First-principles data

Q: What does DFT (r2SCAN) give for GeOsS (P2/m)?
A: The crystallographic density Dx is 9.69 g/cm^3, the cohesive energy per atom is 5.05 eV per atom and the N(EF) is 0.487 per eV per atom.

Q: What does PBEsol on HSE06 bands + SOC give for ScGaN2 (P-4m2)?
A: The electron mobility (directional average, 300 K) is 606.9 cm²/(V s), the electron mobility in the ab plane at 300 K is 672.3 cm²/(V s) and the electron mobility μe in the c direction at 300 K is 476.1 cm²/(V s).

Q: What does DFT-PBEsol give for Hg2STe (P-4m2)?
A: The atomic volume is 29.9 Å³ per atom.

Task: estimate the hybrid DFT (HSE06) result for Mg5S2Se3 (I-4m2).
Answer: calculated minimum direct band gap 3.703 eV

Task: estimate the SevenNet-l3i5 (machine-learned potential) result for SrZnAlSi2 (P3m1).
Answer: lowest optical-branch frequency at the BZ center (negative for an imaginary mode) 73.21 cm-1

Q: What does DFT (r2SCAN) give for Sr7Ni5Ga2O20 (C2)?
A: The crystallographic density Dx is 5.52 g/cm^3, the energy above the convex hull of competing phases is 36 meV atom⁻¹ and the cohesive energy per atom is 4.98 eV per atom.

Q: What does DFT (LDA) give for a 2D form of InGaSe2 (P63mc) (3 layers)?
A: The cleavage energy Ecl is 0.22 J/m².

Q: What does rev-vdW-DF2 give for a 2D form of Ge2SSe (P21/m) (2 layers)?
A: The cleavage energy Ecl is 0.48 J/m².

Task: estimate the DFT (r2SCAN) result for HfTaC2 (P4/nmm).
Answer: heat of formation -0.95 eV per atom

Task: estimate the hybrid DFT (HSE06) result for a 2D form of molybdenum disulphide (MoS2).
Answer: calculated minimum direct band gap 2.149 eV

Task: estimate the PET-MAD-S 1.6 (machine-learned potential) result for rock-salt ScS (Fm-3m).
Answer: atomic volume 17.7 Å³ per atom
Experiment gives ScS (Fm-3m) a volume of 17.23 Å³/atom (diffraction).

Task: estimate the DFT (r2SCAN) result for CaZn2P2 (P-3m1).
Answer: calculated energy band gap 1.12 eV

Task: estimate the DFT-PBEsol result for HfV2B6 (R-3m).
Answer: heat of formation -0.82 eV per atom

Task: estimate the DFT (r2SCAN) result for Li4Ru (I4/m).
Answer: heat of formation 0.34 eV per atom

Q: What does PET-MAD-S 1.6 (machine-learned potential) give for TiHfCN (P3m1)?
A: The lowest optical-branch frequency at the BZ center (negative for an imaginary mode) is 191.6 cm-1.

Q: What does MACE-MPA-0 (machine-learned potential) give for As substituting for Se (6-fold site) in Ge3Sc2Se3Te3 (P-1) (1 in 9)?
A: The energy of substitution is 0.65 eV.

Task: estimate the DFT (r2SCAN) result for AgBiOS (P4/nmm).
Answer: crystallographic density Dx 8.48 g/cm^3 and cohesive energy per atom 3.45 eV per atom

Task: estimate the PBEsol+DMFT at 600 K with a fixed double counting result for MnNi2Zn2 (P4/m) (double counting: fixed, kelvin: 600).
Answer: magnetic-ion contribution to the states at the poorer edge of the DMFT gap (0 if there is no gap or a wide band sets it) 0.0 %

Task: estimate the DFT (r2SCAN) result for NbMnNi2Sb2 (P-4m2).
Answer: crystallographic density Dx 7.97 g/cm^3, energy above the convex hull of competing phases 57 meV atom⁻¹, cohesive energy per atom 4.32 eV per atom and N(EF) 0.48 per eV per atom

Task: estimate the PBE+U result for LiNiO2 (P2/c).
Answer: crystallographic density Dx 4.58 g/cm^3 and N(EF) 0.17 per eV per atom
Experiment gives LiNiO2 (layered, R-3m) a density of 4.8 g/cm³ (theoretical (crystallographic) density).

Task: estimate the DFT-PBEsol result for TiCuAl2 (P4/mmm).
Answer: ΘD (elastic) 559.2 K

Task: estimate the DFT (r2SCAN) result for YReB4 (Cmmm).
Answer: magnetic moment 0.00 μ_B/atom

Q: What does DFT (r2SCAN) give for Li4Cr2O5 (C2/m)?
A: The heat of formation is -2.28 eV per atom.

Task: estimate the hybrid DFT (HSE06) result for Na2CrSe2 (Ibam).
Answer: calculated energy band gap 1.85 eV